- In_Si at the ScSi(010)/Si(001) interface, 1.69×10¹⁴/cm²: r2SCAN (remark: a nearly equal site gives another shift; a lone dopant may differ; an idealized interface; this method failed its lab check) energy relative to the main interface site (in place of Sc, in the interior of ScSi) 0.80 eV, energy relative to the main interface site (in place of Si, in the interior of ScSi) 0.83 eV
- V4NiPt5 (space group P4/mmm): r2SCAN sizes of spin moments (with spin-orbit coupling, V) 0.88 μB, sizes of spin moments (with spin-orbit coupling, Ni) 0.63 μB, net spin moment (with spin-orbit coupling) 0.70 μB per formula unit
- CoCrI6 (space group C2/c): r2SCAN+U+rVV10 states at the Fermi level 0.86 per eV per atom
- tetragonal strontium nickel tungstate: HSE06 theoretical band gap 4.35 eV [expt.: band gap = 3.17 eV (powder, diffuse reflectance)]
- Cd1 Pd4 Sc1 (space group F-43m, #216): MACE-MPA-0 (machine-learned potential) lowest optical phonon at the zone centre (negative if imaginary) -53.24 cm⁻¹
- Ag1 B2 F8 (space group C2/m, #12): r2SCAN+rVV10 (remark: has imaginary modes) most imaginary phonon frequency -34 cm-1, highest phonon frequency 1273 cm-1, highest longitudinal phonon frequency at gamma 1266 cm-1
- Be1 Mg1 Te2 (space group Pmn2_1, #31), 600 K: r2SCAN+rVV10 median free path (heat carriers) 40 nm, median speed (heat carriers) 2.0 km/s, median lifetime (heat carriers) 20 ps
- Hg5 S1 Te4 (0001) surface (space group R3m, #160), top layer Te, then Hg, Te, Hg, Te, Hg and Te: r2SCAN+rVV10 work function 5.98 eV
- KHg2NbMo2Te3Se3 (space group P31m): r2SCAN+rVV10 theoretical least direct gap 0.76 eV
- Al6 Pd1 Zr2 (space group P-3m1, #164): r2SCAN unscreened plasma energy of free electrons 3.13 eV, least unscreened plasma energy over polarisations 2.82 eV, lowest plasmon 16.81 eV, sunlight absorbed by an opaque piece 41 %, daylight through a 10 nm film 20 %, width of hyperbolic range 0.00 eV
- Hf3 In2 Pd1 Pt2 Zn1 (space group Cm, #8), Pd_Hf[0] center (6-fold site), vs. pure elements, 27 atoms/cell: vdW-DF2 (remark: doubtful: it includes the strain energy of another functional's geometry) formation energy 0.69 eV
- Ba3Ge4Se (space group I4/mcm), neutral Se vacancy: r2SCAN+rVV10 change of the net moment by a vacancy 0.96 μB